{"formula": "La3Zn4Al2", "sg": "C2/m, monoclinic", "xc": "r2SCAN", "mean atoms-in-molecules (AIM) charge on La [e]": 1.34, "mean atoms-in-molecules (AIM) charge on Zn [e]": -0.94, "mean atoms-in-molecules (AIM) charge on Al [e]": -0.14}
{"formula": "Th3Ge2", "sg": "P4/mbm, tetragonal", "experiment": "volume = 26.51 Å³/atom (diffraction)", "xc": "r2SCAN", "volume per atom [Å^3/atom]": 26.6}
{"formula": "TiNi5Ga2", "sg": "I4/mmm, tetragonal", "xc": "r2SCAN", "volume per atom [Å^3/atom]": 11.7}
{"formula": "TiNb2NiSi4", "sg": "Pm, monoclinic", "xc": "PBEsol", "volume per atom [Å^3/atom]": 14.4}
{"formula": "La6SnBi", "sg": "P4/mmm, tetragonal", "xc": "r2SCAN", "λ at the reflectance dip [nm]": 440, "R at the reflectance dip [%]": 45}
{"formula": "GaSCl", "sg": "Pmn2_1, orthorhombic", "case": "at 300 K", "xc": "r2SCAN+rVV10", "median phonon group velocity (heat-carrying modes, κ_max direction) [km/s]": 1.9, "median lifetime of heat-carrying phonons along the direction of highest thermal conductivity [ps]": 5.9}
{"formula": "zinc monoxide", "sg": "P3m1, trigonal", "case": "at 300 K", "xc": "r2SCAN", "a-axis lattice thermal conductivity of a single 100 nm grain [W/(m·K)]": 19, "b-axis lattice thermal conductivity of a single 100 nm grain [W/(m·K)]": 19, "κL ∥ c (within one 100 nm grain) [W/(m·K)]": 14}
{"formula": "Ta3NbNi4Ga4", "sg": "P-43m, cubic", "xc": "rSCAN", "remark": "doubtful: it includes the strain energy of another functional's geometry", "formation energy from the elements [eV/atom]": -0.40}
{"formula": "ThIrBC", "sg": "P4/nmm", "xc": "r2SCAN", "orbital-resolved DOS at EF for Th 6d (eV⁻¹ per Th atom)": 0.19, "orbital-resolved DOS at EF for Th 5f (eV⁻¹ per Th atom)": 0.092, "orbital-resolved DOS at EF for Ir 5d (eV⁻¹ per Ir atom)": 0.29, "orbital-resolved DOS at EF for B 2p (eV⁻¹ per B atom)": 0.15, "orbital-resolved DOS at EF for C 2p (eV⁻¹ per C atom)": 0.11}
{"formula": "zinc(II) chloride", "sg": "Pna2_1, orthorhombic", "xc": "r2SCAN+rVV10", "mean atoms-in-molecules (AIM) charge on Zn [e]": 1.18, "mean atoms-in-molecules (AIM) charge on Cl [e]": -0.59}
{"formula": "Mg6In5Bi", "sg": "Cmmm, orthorhombic", "xc": "r2SCAN", "λ at the reflectance dip [nm]": 730, "R at the reflectance dip [%]": 74}
{"formula": "thortveitite-type magnesium diarsenate", "sg": "C2/m, monoclinic", "case": "p-type carriers", "xc": "HSE06 with spin–orbit coupling", "Seebeck coefficient (1e+18 cm⁻³ doping, 900 K) [μV K⁻¹]": 818, "Seebeck coefficient (1e+19 cm⁻³ doping, 900 K) [μV K⁻¹]": 620, "Seebeck coefficient (1e+20 cm⁻³ doping, 900 K) [μV K⁻¹]": 422, "Seebeck coefficient (1e+21 cm⁻³ doping, 900 K) [μV K⁻¹]": 231}
{"formula": "Ca2ZnIn3", "sg": "Cm, monoclinic", "xc": "r2SCAN", "compression modulus [GPa]": 46}
{"formula": "La2Zn4InGa3", "sg": "P-4m2, tetragonal", "xc": "r2SCAN", "resistivity–mean free path product along the worst axis [×10⁻¹⁶ Ω m²]": 28.3}
{"formula": "rubidium metaarsenite", "sg": "Pbcm, orthorhombic", "xc": "r2SCAN", "per-atom electron population of the occupied O(2p) states": 5.0, "centre of gravity of the occupied O 2p states with respect to the top of the valence band [eV]": -2.40}
{"formula": "Ca3ZnAl3", "sg": "C2/m, monoclinic", "xc": "r2SCAN", "calculated bandgap [eV]": 0.00}